Computed values

Crystal  Symmetry  Case  measured  Theory  Remark  Result
BaRu2O6  P-31m  at 600 K  -  DFT-r2SCAN  -  lattice thermal conductivity 3.1 W/(m K); isotopically pure lattice thermal conductivity 3.1 W/(m K); lattice thermal conductivity in 100 nm grains 2.8 W/(m K); lattice thermal diffusivity 1.2 mm²/s; isochoric heat capacity 2.58 MJ/(m³ K); heat capacity weighted anharmonic linewidth percent of frequency 3.0
SrHf0.25Ti0.75O3/La0.5Bi0.5ScO3 heterostructure (substrate: BaTiO3(001))  -  -  -  a dielectric-dependent hybrid with spin–orbit coupling  this method failed a lab check: barrier for electrons  electron barrier from the first layer into the second 0.864 eV
Cs3Rb2LiSb2  R-3m, No. 166  -  -  SevenNet-0+D3(BJ) (machine-learned potential)  -  formation energy -0.4 eV/atom
YAgSe2  C2/m, No. 12  -  -  DFT-PBEsol  -  mean electron effective mass 0.94 m_e
4H-Ag  -  -  Ag (fcc, Fm-3m): bulk modulus 103 GPa (isothermal)  DFT-r2SCAN  -  highest mode slope 4.5 cm-1/GPa; highest mode Gruneisen parameter 2.80; least Gruneisen parameter of modes from 50 cm-1 2.1; bulk modulus 103 GPa
elpasolite Cs2AgBiBr6  -  -  Young's modulus 22.6 GPa, C11 40.2 GPa (single crystal, 293 K, Brillouin light scattering), C12 19.4 GPa (single crystal, 293 K, Brillouin light scattering)  DFT-PBE  -  isotropic shear modulus 7.20 GPa; isotropic Young's modulus 19.3 GPa; isotropic Poisson's ratio 0.343; elastic constant C11 31.5 GPa; elastic constant C12 15.0 GPa; elastic constant C13 15.0 GPa
Sc2Rh2Ga3 (001) surface  C2/m, No. 12  Ga-terminated, with Sc beneath  -  DFT-r2SCAN  -  outer atoms move out from slab middle (Ga) -0.23 Å
Pb27RhTi2O33  P1, No. 1  -  -  r2SCAN+rVV10  -  calculated band gap 0.3 eV
amorphous Ge2Y2O7/Si insulator-semiconductor interface  -  -  -  DFT-r2SCAN  a learned potential made the glass; this method failed its lab check  insulator density 4.584 g/cm³; insulator's optical permittivity 3.280
Mg6In2Al  P-62m, No. 189  -  -  DFT-r2SCAN  -  reflectance (450 nm) 83 %; reflectance (550 nm) 82 %; reflectance (633 nm) 81 %; reflectance (650 nm) 81 %
AlPO4  Cc, No. 9  -  -  DFT-r2SCAN  -  calculated least direct gap 6.29 eV
P63/mmc Hf2S(0001) contact to Ia-3 Dy2O3(110)  -  -  -  r2SCAN+rVV10 with HSE06 band edges  this method failed a lab check: a barrier's change between two metals on one substrate; 4f levels left out  electron barrier 0.78 eV; hole barrier 4.72 eV
NaLi4I5  I4/mmm, No. 139  -  -  r2SCAN shifted to the HSE06 gap with spin–orbit coupling  -  onset of direct absorption at 1 per μm 4.87 eV; calculated onset above band gap 0.06 eV; onset of direct absorption at 10 per μm 5.51 eV; direct absorption at 589 nm 0.00 per μm; efficiency of an ideal solar cell 0.5 μm thick by direct absorption 0.0 %
zincblende ZnTe  -  Li_Zn center  ZnTe (F-43m): defect level above the valence band 60.5 meV (for Li, acceptor)  DFT-HSE06  -  transition level above valence band (0/-1) 0.07 eV; transition level below conduction band (0/-1) 2.24 eV
Ti10Si3As3  P-62m, No. 189  -  -  DFT-r2SCAN  -  bulk modulus 142 GPa
Eu2GdOsO6  R-3  -  -  DFT-r2SCAN  -  calculated least direct gap 0.08 eV; calculated band gap with spin-orbit coupling 0.00 eV
Gd(NO3)(OH)2  P21  -  -  r2SCAN+rVV10 and HSE06  -  highest polar longitudinal frequency 3737 cm-1
BiScO3  Pnma, No. 62  -  -  DFT-r2SCAN  -  mean Bader basin volume (Bi) 17.3 Å³; mean Bader basin volume (Sc) 8.3 Å³; mean Bader basin volume (O) 13.3 Å³
Ru2Si–Si(111) interface, with Ca segregation  -  -  -  DFT-r2SCAN  -  interface energy -0.22 J/m²
Sc6Co2In  Immm, No. 71  -  -  DFT-r2SCAN  -  magnetisation 0.007 T; spin polarisation at Fermi level -4 %
MgHgZnF6  P-31c, No. 163  -  -  DFT-r2SCAN  -  calculated least direct gap 2.92 eV; calculated band gap with spin-orbit coupling 2.85 eV
Pt8Cu2Al  C2/m, No. 12  -  -  DFT-r2SCAN  -  colour CIELAB (L*) 86; colour CIELAB (a*) 0.00; colour CIELAB (b*) 4; colour CIELAB (C*) 4
film of P63/mmc Hf3Al3C5(0001) on C2/c Ta2O5(100)  -  -  -  r2SCAN+rVV10  -  shortest distance across 1.81 Å; interface dipole -0.54 eV
Ca3SbBr3  Pm-3m, No. 221  -  -  DFT-PBEsol  -  volume 31 Å³/atom
ScInGaAlO6  Pna21, No. 33  NSP calculation  -  DFT-r2SCAN  -  shear modulus 72.3 GPa; Young's modulus 190 GPa
Mg6ZrSn  Amm2, No. 38  -  -  optB88-vdW  doubtful: it includes the strain energy of another functional's geometry  formation energy -0.1 eV/atom
NaSn2(PO4)3  R-3c  interstitial O  -  r2SCAN with HSE06 band edges  further charges may be stable  transition level above valence band (+1/0) 1.22 eV; transition level below conduction band (+1/0) 4.14 eV; transition level above valence band (0/-2) 3.52 eV; transition level below conduction band (0/-2) 1.84 eV
MnTaO4  P-1  -  -  r2SCAN+U  -  rms displacement along one axis at 0 K (Mn) 0.038 Å; rms displacement along one axis at 0 K (Ta) 0.027 Å; rms displacement along one axis at 0 K (O) 0.053 Å
Bi(SeO3)Cl  P212121, No. 19  -  -  DFT-r2SCAN  -  bulk modulus 24 GPa
YTaFe4  F-43m, No. 216  -  -  DFT-r2SCAN  -  absorption of a small sphere in water (400 to 700 nm) 12 μm²/μm³; absorption of a small sphere in water (700 to 1350 nm) 3.3 μm²/μm³
amorphous As0.22Te0.66Se0.12  -  -  -  r2SCAN+rVV10  a learned potential made the glass  harmonic heat capacity (500 K) 0.224 J/(g K); harmonic heat capacity (600 K) 0.225 J/(g K)
Sc(NO3)3·5H2O  P-1, No. 2  -  -  r2SCAN+rVV10  -  field gradient Vzz (Sc) 1.45 ×10²¹ V/m²; field gradient's asymmetry (Sc) 0.73; quadrupole coupling size (Sc) 7.69 MHz; highest NQR line (Sc) 1.55 MHz